{"formula": "B₂GaN₂P", "sg": "P3m1", "xc": "r2SCAN+D3(BJ)", "calculated band-gap energy [eV]": 0.00}
{"formula": "Ir₁₀MoV", "sg": "Imm2", "xc": "r2SCAN", "calculated band-gap energy [eV]": 0.00}
{"formula": "BeGeN₂", "sg": "Pna2₁", "xc": "r2SCAN+rVV10", "calculated band-gap energy [eV]": 4.14, "expt.": "BeGeN2 (Pmc21): band gap 4.9 eV (powder, diffuse reflectance)"}
{"formula": "In3Sb", "sg": "P63/mmc", "xc": "HSE06", "calculated band-gap energy [eV]": 0.00}
{"formula": "BaFeKNa₂O₁₈Si₄Ti₃", "sg": "P1", "xc": "r2SCAN+U", "calculated band-gap energy [eV]": 2.91}
{"formula": "C₆H₁₄N₈O₂", "sg": "C2/c", "xc": "r2SCAN+rVV10", "calculated band-gap energy [eV]": 5.39}
{"formula": "MgZrRhIn", "sg": "F-43m", "xc": "r2SCAN-L", "calculated band-gap energy [eV]": 0.00}
{"formula": "Sn2TiO4", "sg": "P42/mbc", "xc": "HSE06", "calculated band-gap energy [eV]": 1.97, "expt.": "optical gap 1.5 eV (roughly, the onset of the photovoltage, at an unstated temperature, by surface photovoltage spectroscopy, on a powder)"}
{"formula": "Ag₂F₈GaPb", "sg": "P2/m", "xc": "HSE06", "calculated band-gap energy [eV]": 0.99}
{"formula": "AlB₂", "sg": "P6/mmm", "case": "-2% uniaxial deformation along [1-100]", "xc": "HSE06", "calculated band-gap energy [eV]": 0.00}
{"formula": "AgNi₂Ru₃", "sg": "P3m1", "xc": "HSE06", "calculated band-gap energy [eV]": 0.00}
{"formula": "Ga₄ScTi₂", "sg": "I4/mmm", "xc": "r2SCAN", "calculated band-gap energy [eV]": 0.00}
{"formula": "AlAs₃V₁₂", "sg": "Pmmm", "xc": "r2SCAN", "calculated band-gap energy [eV]": 0.00}
{"formula": "Au₂IrLa₄", "sg": "C2/m", "xc": "r2SCAN", "calculated band-gap energy [eV]": 0.00}
{"formula": "B₂BaO₆Pb", "sg": "R-3", "xc": "r2SCANh", "calculated band-gap energy [eV]": 3.48}
{"formula": "Li₃MoO₄", "sg": "P-1", "xc": "r2SCAN", "calculated band-gap energy [eV]": 1.04}
{"formula": "AgPaRbTe₃", "sg": "P2₁/m", "xc": "HSE06", "calculated band-gap energy [eV]": 1.43}
{"formula": "Ba₂O₄Si", "sg": "I4/mmm", "xc": "HSE06", "calculated band-gap energy [eV]": 4.57}
{"formula": "Cu₂O₂₄P₆TeV₃", "sg": "P1", "xc": "r2SCAN+U", "calculated band-gap energy [eV]": 0.09}
{"formula": "NiCu4Sn", "sg": "F-43m", "xc": "HSEsol", "calculated band-gap energy [eV]": 0.00}
{"formula": "Ti3AlN", "sg": "Pm-3m", "case": "+3% biaxial strain in the (111) plane", "xc": "mBJ", "calculated band-gap energy [eV]": 0.00}
{"formula": "Sb₈Te₃", "sg": "R-3m", "xc": "optPBE-vdW", "calculated band-gap energy [eV]": 0.00}
{"formula": "NaO₄SiYb", "sg": "Pnma", "xc": "HSE06", "calculated band-gap energy [eV]": 4.88}
{"formula": "Br₄CsNaZn", "sg": "P2₁/m", "xc": "r2SCAN+rVV10", "calculated band-gap energy [eV]": 4.28}
{"formula": "F₈GaTl₅", "sg": "F-43m", "xc": "r2SCAN", "calculated band-gap energy [eV]": 3.99}
{"formula": "FePTe", "sg": "P21/c", "xc": "HSE06", "calculated band-gap energy [eV]": 1.90}
{"formula": "AgCoY₄", "sg": "C2/c", "case": "(0 0 1) facet, 11.6 Å thin film", "xc": "HSE06", "calculated band-gap energy [eV]": 0.00}
{"formula": "O₄ScV", "sg": "P-1", "xc": "HSE06", "calculated band-gap energy [eV]": 4.81, "expt.": "O4ScV (I41/amd): optical gap 3.49 eV (77 K, lowest band of the luminescence excitation spectrum)"}
{"formula": "CdSn2As2", "sg": "R-3m", "case": "+3% shear strain between [11-20] and [1-100]", "xc": "LDA", "calculated band-gap energy [eV]": 0.00}
{"formula": "Au₃Se₄Ta", "sg": "P-43m", "xc": "rSCAN", "calculated band-gap energy [eV]": 0.59}
{"formula": "Cd2TiO4", "sg": "C2/m", "xc": "PBEsol+U", "calculated band-gap energy [eV]": 1.88}
{"formula": "Mn3Cr3Se8", "sg": "R-3m", "xc": "HSE06", "calculated band-gap energy [eV]": 0.00}